Computed values

| formula | space group | system | theory | volume [Å³ per atom] | experiment |
|---|---|---|---|---|---|
| Ta2Zn2Mg2O9 | No. 158 | - | r2SCAN+rVV10 | 10.8 | - |
| 3C-SiC | F-43m | - | PET-OMat-S (machine-learned potential) | 10.5 | volume 10.35 Å³/atom (diffraction) |
| Al8CdAg | No. 156 | - | DFT (PBEsol) | 16.7 | - |
| Ga2CsF7 | No. 123 | - | r2SCAN meta-GGA | 15.0 | - |
| ScYN2 | No. 12 | - | DFT (PBEsol) | 12.7 | - |
| indium sesquioxide | No. 60 | - | DFT (PBEsol) | 12.3 | In2O3 (R-3c): volume 12.61 Å³/atom (diffraction) |
| CaLiSb | No. 194 | - | r2SCAN meta-GGA | 24.8 | - |
| Ga6FeMo | No. 92 | - | r2SCAN meta-GGA | 17.8 | - |
| RuNiLiGe | No. 62 | - | DFT (PBEsol) | 11.8 | - |
| theta-tantalum mononitride | - | +2.25% [1-100] uniaxial strain | DFT (PBEsol) | 10.8 | unstrained TaN (P-6m2): volume 10.78 Å³/atom (diffraction) |
| Ga2NaGe2 | No. 139 | - | DFT (PBE) | 21.9 | - |
| K2Ni3Te4 | Fmmm | - | r2SCAN+rVV10 | 26.9 | - |
| HfCdRbF7 | No. 63 | - | r2SCAN meta-GGA | 16.0 | - |
| GdCs5S4 | No. 105 | - | DFT (PBE) | 46.3 | - |
| Fe4K13O17 | No. 1 | - | r2SCAN+U | 18.2 | - |
| CuBS2 | No. 122 | - | r2SCAN meta-GGA | 14.1 | - |